Y6Ge4SiTe (space group P21/m) by r²SCAN => K0 76 GPa
Cd2B (space group P-3m1) by PBEsol => K0 87 GPa
Li3LaAs2 (space group P-3m1) by r²SCAN => K0 54 GPa
TaTi3 (space group Imm2) by r²SCAN => K0 127 GPa
magnesium pyroborate (space group P21/c) by r²SCAN => K0 130 GPa
V3Mo2Rh (space group P4/mmm) by r²SCAN => K0 239 GPa
Co4HfSc (space group F-43m) by r²SCAN => K0 156 GPa
IrTi6Se2 (space group P-62m) by r²SCAN => K0 148 GPa
Ti6AgSn2 (space group P-62m) by PBEsol => K0 123 GPa
RbGeVCl6 (space group P312) by MACE-MPA-0+D3(BJ) (machine-learned potential) => K0 15 GPa
yttrium borate (space group R-3c) by r²SCAN+rVV10 => K0 151 GPa; vs measured: YBO3 (monoclinic pseudo-vaterite, C2/c): bulk modulus 164 GPa (high-pressure powder XRD)
SrF3 (space group P21/m) by r²SCAN => K0 66 GPa
V-phase Ni4Ti4Si7 by r²SCAN => K0 184 GPa
Bi4Au3Gd3 (space group I-43d) by r²SCAN+rVV10 => K0 80 GPa
Ca3Pt2Bi3 (space group Cmcm) by r²SCAN => K0 62 GPa
AuSb2H4F16 (space group P-1) by r²SCAN+rVV10 => K0 21 GPa
Cu2Ca3O5 (space group Immm) by r²SCAN+U => K0 128 GPa
Ti4ZrC4 (space group I4/m) by GFN1-xTB (tight binding) => K0 216 GPa
ZrLuO3F (space group P21) by r²SCAN => K0 182 GPa
Rh3Ru (space group I4/mmm) by PET-MAD-S 1.6 (machine-learned potential) => K0 255 GPa
iridium monosilicide (space group P21/c) by r²SCAN => K0 224 GPa
TaTc (space group Pm-3m) by r²SCAN => K0 273 GPa
Rh4TiHf5 (space group P4/mmm) by PET-OMat-S (machine-learned potential) => K0 155 GPa
cubic antiperovskite Ba3AsN by r²SCAN+rVV10 => K0 44 GPa
stannite Cu2ZnGeSe4 (space group I-42m) by PBEsol => K0 70 GPa
TiTaMoRh (space group F-43m) by PET-OMAD-S (machine-learned potential) => K0 207 GPa
Zn2La8Si (space group C2/m) by r²SCAN => K0 35 GPa
barium hexafluorogermanate (space group R-3m) by PBEsol => K0 58 GPa
CoFeCaC2 (space group I-4m2) by PET-OMat-S (machine-learned potential) => K0 135 GPa
Pd3AgB (space group Amm2) by r²SCAN => K0 152 GPa
C4H6N4O (space group P21/c) by r²SCAN+rVV10 => K0 21 GPa
Ba2SrMn2O8 (space group R-3m) by PET-OMat-S (machine-learned potential) => K0 69 GPa